Simulation summary

According to vdW-DF-cx, rhombohedral Bi₃Te₄ (R-3m, rhombohedral) has an atomic volume of 34 Å³/atom.
According to r²SCAN, tetragonal MgNi₉Ta₂ (P4/mmm, tetragonal) has an atomic volume of 12 Å³/atom.
According to PET-MAD-S 1.6 (machine-learned potential), tetragonal Au₂CdGeTe₄ (I-42m, tetragonal) has an atomic volume of 32 Å³/atom.
According to r²SCAN, monoclinic Nb₅Ru₆Sc (P2/m, monoclinic) has an atomic volume of 16 Å³/atom.
At the r²SCAN level, tetragonal Al₄Cu₃Ru (P4/mmm, tetragonal) shows an atomic volume of 13 Å³/atom.
At the HSE06+D3(BJ) level, In4Se2S (R-3m) (at 1.5 GPa) shows an atomic volume of 23 Å³/atom.
According to r2SCAN+U, triclinic Fe₈O₂₇Sr₁₂ (P-1, triclinic) has an atomic volume of 13 Å³/atom.
According to EAM (force field), Ni2PtFe (P4/mmm) has an atomic volume of 12 Å³/atom.
As measured, unstrained AgAlO2 (P63/mmc) has a volume of 11.09 Å³/atom (diffraction). At the OFR2 level, α-silver aluminate (+0.8% isotropic strain within the (0001) plane) shows an atomic volume of 11 Å³/atom.
At the GGA-PBEsol level, Cd2ZnS2Se (Cmc21) shows an atomic volume of 24 Å³/atom.
According to r²SCAN, orthorhombic Al₄Au₃La₂Si₂ (Cmmm, orthorhombic) has an atomic volume of 20 Å³/atom.
According to r2SCAN+rVV10, rhombohedral Mo₂NRe₂ (R-3m, rhombohedral) has an atomic volume of 13 Å³/atom.
According to HSE, BaSrYSbO6 (I-4) has an atomic volume of 14 Å³/atom.
According to r²SCAN, orthorhombic AgBa₆Ga₂ (Immm, orthorhombic) has an atomic volume of 44 Å³/atom.
According to r2SCAN+SOC, Cu10InSn (C2/m) has an atomic volume of 13 Å³/atom.
According to GGA-PBEsol, orthorhombic AsMn₃ (Cmcm, orthorhombic) (remark: not the ground state) has an atomic volume of 12 Å³/atom.